DFT results

1. BaPtO3 in P63/mmc: vdW-DF3-opt2 mean atomic volume 15.2 Å3/atom
2. Zr<sub>2</sub>Rh in I4/mcm, no. 140: r2SCAN+rVV10 mean atomic volume 19.7 Å3/atom
3. Na3AcO3 in Pm-3m: r2SCAN mean atomic volume 17.8 Å3/atom
4. LiScO2 in I41/amd: SCAN mean atomic volume 10.1 Å3/atom
5. olivine-type Mg<sub>2</sub>SiSe<sub>4</sub>: HSEsol mean atomic volume 22.9 Å3/atom
6. WAlB MAB phase: PET-OMAD-S (machine-learned potential) mean atomic volume 11.5 Å3/atom
7. CeB<sub>2</sub> in P6/mmm, no. 191: PBE mean atomic volume 12.3 Å3/atom
8. layered LCO in R-3m, -1% biaxial strain in the (10-10) plane: PET-OMAD-S+D3(BJ) (machine-learned potential) mean atomic volume 7.6 Å3/atom [expt.: unstrained LiCoO2 (R-3m): volume = 8.06 Å³/atom (diffraction)]
9. RbAuAs2 in C2/m: r2SCAN+rVV10 mean atomic volume 27.8 Å3/atom
10. TaMo<sub>2</sub> in P-3m1, no. 164: PBEsol mean atomic volume 16.0 Å3/atom
11. BaGaF in Cmcm, no. 63: r2SCAN mean atomic volume 25.8 Å3/atom
12. TiSi<sub>2</sub>C<sub>3</sub> in I-4m2, no. 119, +1% biaxial strain in the (001) plane: PET-OMAD-S (machine-learned potential) mean atomic volume 11.3 Å3/atom